DFT results

Calculations on Mn2Hg5Ga (space group No. 55) with PET-OMat-S (machine-learned potential) (remark: not the ground state) yield a bulk modulus K of 35 GPa.
Calculations on GaTeBr (space group No. 36) with r2SCAN+rVV10 yield a Bader volume averaged over Ga sites of 16.6 Å³, a Bader volume averaged over Te sites of 38.6 Å³ and a Bader volume averaged over Br sites of 37.4 Å³.
With DFT (r2SCAN), we obtain for ordered Hf0.5Ti0.5Al (space group No. 123) (remark: metallic, and in good metals electrons carry most of the heat) an electronic heat conductivity λe at room temperature by the Wiedemann–Franz–Lorenz law of 40 W m⁻¹ K⁻¹, a ratio of bulk to shear moduli (K/G) of 1.61, a vl of 5.68 km s⁻¹, a transverse elastic wave velocity vt of 3.31 km s⁻¹, a mean sound velocity vm of 3.67 km s⁻¹, a Debye temperature TD of 422 K and a κ_min of 1.0 W m⁻¹ K⁻¹.
Calculations on S on P's site in K5AuP2 (space group P63/mmc) with r2SCAN+rVV10 with HSE06 band edges yield a charge-state transition level (0/+) referenced to the VBM of 1.19 eV and a donor ionization energy (0/+) of 0.04 eV.
With GW (G0W0@r2SCAN), we obtain for MnAl2Te4 (space group No. 121) a theoretical electronic band gap of 2.42 eV.
With r2SCAN+U, we obtain for double perovskite Ba2CoReO6 an oxygen 2p occupation number per atom of 5.0 and an O 2p-band center vs. VBM (occupied states) of -4.50 eV.
Calculations on PdPt2Ge4 (space group C2/m) with DFT (r2SCAN) yield a density of states at the Fermi energy of 0.30 per eV per atom.
With DFT (r2SCAN), we obtain for Hf2PdPt5 (space group Pbam) an ε2 at 0.5 eV excluding the intraband (Drude) term of 0.23, an ε2 at 0.75 eV excluding the intraband (Drude) term of 0.55, an ε2 at 1 eV excluding the intraband (Drude) term of 3.4, an ε2 at 1.25 eV excluding the intraband (Drude) term of 13, an ε2 at 1.5 eV excluding the intraband (Drude) term of 21 and an ε2 at 2 eV excluding the intraband (Drude) term of 41.
With HSE06 with spin-orbit coupling where it matters, over all directions, we obtain for Ag2CdGeTe2Se2 (space group No. 5) a CBM effective mass of 0.11 mₑ.
As measured, MnGeO3 (Pbca) has a volume of 12.20 Å³/atom (diffraction). Calculations on MnGeO3 (space group I41/a) with hybrid DFT (HSE06) yield a mean atomic volume of 11.1 A^3/atom.
With DFT (r2SCAN), we obtain for YAlB4 (space group Pbam) an absorption cross section per unit volume of a small sphere in water from 400 to 700 nm of 16 μm²/μm³ and an absorption cross section per unit volume of a small sphere in water from 700 to 1350 nm of 6.5 μm²/μm³.
Calculations on ScMgB4 (space group Immm) with DFT (r2SCAN) yield a L* value of 71, a colour parameter a* of 4, a CIE 1976 b* coordinate of 1 and a colour coordinate C* (CIELAB) of 4.
With DFT (r2SCAN), we obtain for SrAg2In2 (space group No. 139) a worst-axis ρ0λ of 18.2 ×10⁻¹⁶ Ω m².
Calculations on SrEu2SbBr3 (space group P4/mmm) with r2SCAN+rVV10 yield a europium 5d occupation number per atom of 1.2, a mean energy of the filled europium 5d states measured from the Fermi level of -4.01 eV, a europium 4f occupation number per atom of 7.0, a mean energy of the filled europium 4f states measured from the Fermi level of -0.35 eV, an antimony 5s occupation number per atom of 1.5 and a mean energy of the filled antimony 5s states measured from the Fermi level of -9.14 eV.
With r2SCAN with hybrid band edges, we obtain for a-Al0.9Si0.1O1.33N0.15 on 4H-SiC (remark: a learned potential made the glass; this method failed a lab check: barrier for electrons) an electron barrier height of 1.03 eV.
Calculations on Cu(HSeO3)2 (space group P21/c) with DFT (r2SCAN) yield a shear elastic modulus of 17.7 GPa, a modulus of elasticity of 45.1 GPa, a Poisson's ratio ν of 0.28, a mass per unit volume of 3.83 g cm⁻³, an inverse volume compressibility of 27.6 GPa and an A^U of 2.0.
Calculations on Sr2SiS4 (space group No. 40) with r2SCAN+rVV10 yield a me* along b of 0.85 mₑ, a me* along c of 1.1 mₑ and an electron effective mass along [100] of 1.5 mₑ.
With r2SCAN with spin–orbit coupling, we obtain for ZrCo12B6 (space group R-3m) a spin part of the magnetisation of 0.60 T.
With DFT (r2SCAN), we obtain for Tl2BaCdF6 (space group P21/c) a cadmium 4d occupation number per atom of 10, a Cd 4d-band center vs. VBM (occupied states) of -5.37 eV, a fluorine 2p occupation number per atom of 5.7 and a F 2p-band center vs. VBM (occupied states) of -2.16 eV.
With MACE-MPA-0 (machine-learned potential), we obtain for Pb3Zn2S5 (space group No. 12) (remark: without LO-TO splitting) a top zone-centre optical mode of 314 cm^-1.
Calculations on carbon substituting for oxygen (C_O) in NaTa3O8 (space group No. 72) (Wyckoff position 16k (0.19, 0.36, 0.3), at the defect's most favourable chemical potential limit) with r2SCAN with HSE06 band edges (remark: further charges may be stable) yield a defect formation energy of the -2 charge state for EF at the valence band edge of 10.44 eV.
With hybrid DFT (HSE06), we obtain for the (110) surface of rock-salt YN (space group No. 225) (half a plane of YN termination above YN, from the bulk band edges) a surface ionisation energy of 3.74 eV.
With DFT (r2SCAN), we obtain for Co2Ni3Ag (space group No. 123) (biaxial ε∥ = -0.75%, (001) plane) a mean atomic volume of 11.7 A^3/atom.
Calculations on RbFeBr4 (space group No. 11) with r2SCAN+U+rVV10 yield a spacing between the uppermost valence band and the next one of like spin of 0.08 eV.
With r2SCANh, we obtain for sursassite (Mn2Al3Si3O11(OH)3) a theoretical electronic band gap of 4.78 eV.
With DFT (r2SCAN), we obtain for Na4MgGe2Se6 (space group No. 5) (remark: signs depend on the cell's orientation) an ionic contribution to the Pockels coefficient r22 of 0.07 pm/V, an ionic contribution to the Pockels coefficient r32 of 0.05 pm/V, an ionic contribution to the Pockels coefficient r52 of -0.28 pm/V, an ionic contribution to the Pockels coefficient r61 of -0.54 pm/V, an ionic contribution to the Pockels coefficient r41 of 0.37 pm/V and an ionic contribution to the Pockels coefficient r43 of -0.21 pm/V.
Calculations on MgCdCu2O4 (space group No. 160) with PBEsol+DMFT yield a largest screened d-shell local moment in the paramagnetic phase of 0.942 Bohr magnetons and an instantaneous d-shell moment (maximum over sites) of 0.976 Bohr magnetons.
Calculations on BiCu2Sn4 (space group No. 166) with DFT-PBEsol yield a formation energy of 0.02 eV/atom.
Calculations on LiYTi2O6 (space group No. 146) (-0.5% uniaxial strain parallel to [11-20]) with PBEsol0 yield a theoretical lowest direct bandgap of 5.589 eV.
With DFT (r2SCAN), we obtain for Rb5Au2I (space group No. 140) a theoretical electronic band gap of 0.00 eV.
Calculations on KBaHg6 (space group P-6m2) with DFT (r2SCAN) yield an ε2 at 3 eV excluding the intraband (Drude) term of 9.2 and an ε2 at 5 eV excluding the intraband (Drude) term of 3.2.
Calculations on Li3ScTiV3Co5Ge5 (space group No. 44) with hybrid DFT (HSE06) yield a theoretical electronic band gap of 1.06 eV.